Simulation summary

In experiments on NaBr (Fm-3m), the formation enthalpy is -361 kJ/mol (cubic, 298 K). At the r2SCAN0 level, rock-salt sodium bromide shows a formation energy of -1.9 eV/atom.
At the r2SCAN+rVV10 level, K3AuSe2 (R-3c) shows a formation energy of -1.1 eV/atom.
At the rev-vdW-DF2 level, CsAs4O6F (P1) shows a formation energy of -1.5 eV/atom.
According to r2SCAN meta-GGA, LiCu3ZrSe4 (P-43m) has a formation energy of -0.8 eV/atom.
At the r2SCAN meta-GGA level, Ba3Er4O9 (P3) shows a formation energy of -3.4 eV/atom.
According to GGA-PBE, La2Rh3Sn5 (Ibam) has a formation energy of -0.7 eV/atom.
At the r2SCAN+D4 level, Li2NbO3 (C2/m) shows a formation energy of -2.6 eV/atom.
At the r2SCAN meta-GGA level, LuFeBe4 (P-6m2) shows a formation energy of -0.1 eV/atom.
According to r2SCAN meta-GGA, Li15Ca5YF28 (P4mm) has a formation energy of -3.6 eV/atom.
According to HSE06 hybrid DFT, olivine-type calcium orthogermanate has a formation energy of -2.7 eV/atom.
Experiment gives UB2O6 (C2/c) a formation enthalpy of -2543 kJ/mol (298.15 K, reaction calorimetry). At the r2SCAN+rVV10 level, uranyl metaborate (UB2O6) (C2) shows a formation energy of -2.9 eV/atom.
At the r2SCAN meta-GGA level, Ti3NH4 (R-3m) shows a formation energy of -0.9 eV/atom.
According to r2SCAN+rVV10, Ag2BeBr4 (I-42m) has a formation energy of -0.7 eV/atom.
According to r2SCAN meta-GGA, RhIrAgCu (P3m1) has a formation energy of 0.2 eV/atom.
According to r2SCAN meta-GGA, Ba4CoZnAs4 (P-1) has a formation energy of -1.0 eV/atom.
According to r2SCAN meta-GGA, nickel tetrafluoride (NiF4) (C2/m) has a formation energy of -1.5 eV/atom.
At the r2SCAN meta-GGA level, NaMgCoH4 (I4mm) shows a formation energy of -0.2 eV/atom.
At the r2SCAN+rVV10 level, W3AsTe5 (C2/m) shows a formation energy of -0.1 eV/atom.
According to r2SCAN meta-GGA, NaGd(CO3)2 (Pmc21) has a formation energy of -2.3 eV/atom.
At the r2SCAN+rVV10 level, Na4WO5 (P-1) shows a formation energy of -2.2 eV/atom.
At the r2SCAN+rVV10 level, CrSeCl (P-3m1) shows a formation energy of -1.2 eV/atom.
At the PBE+D3(BJ) level, AgO2 (Cmcm) (remark: doubtful) shows a formation energy of 0.4 eV/atom.
When TlTe (I4/mcm) is measured, the formation enthalpy is -0.233 eV per atom (at 298 K, by electromotive force measurements). At the r2SCAN+rVV10 level, thallium monotelluride (TlTe) (Fm-3m) shows a formation energy of -0.2 eV/atom.
According to GGA-PBEsol, W7Ti (Pm-3) has a formation energy of 0.1 eV/atom.
According to r2SCAN meta-GGA, RbLiPt (P4/nmm) has a formation energy of -0.2 eV/atom.
At the HSE06 hybrid DFT level, boron phosphate (BPO4) (Cc) shows a formation energy of -2.4 eV/atom.
In experiments on FePO4 (P3121), the formation enthalpy is -1267 kJ/mol, or -2.189 eV/atom (α, 298 K). At the GGA-PBE level, alpha-quartz-type ferric phosphate shows a formation energy of -1.8 eV/atom.
At the r2SCAN meta-GGA level, RbLiHfSe3 (Cmcm) shows a formation energy of -1.6 eV/atom.
According to r2SCAN+D4, NOClF2 (P21/m) has a formation energy of -0.5 eV/atom.
At the r2SCAN meta-GGA level, Pd3Te2 (R32) shows a formation energy of -0.4 eV/atom.
At the r2SCAN+rVV10 level, Tl2TeSe4 (Cmcm) shows a formation energy of -0.2 eV/atom.
At the r2SCAN meta-GGA level, CaGeF6 (R-3) shows a formation energy of -3.3 eV/atom.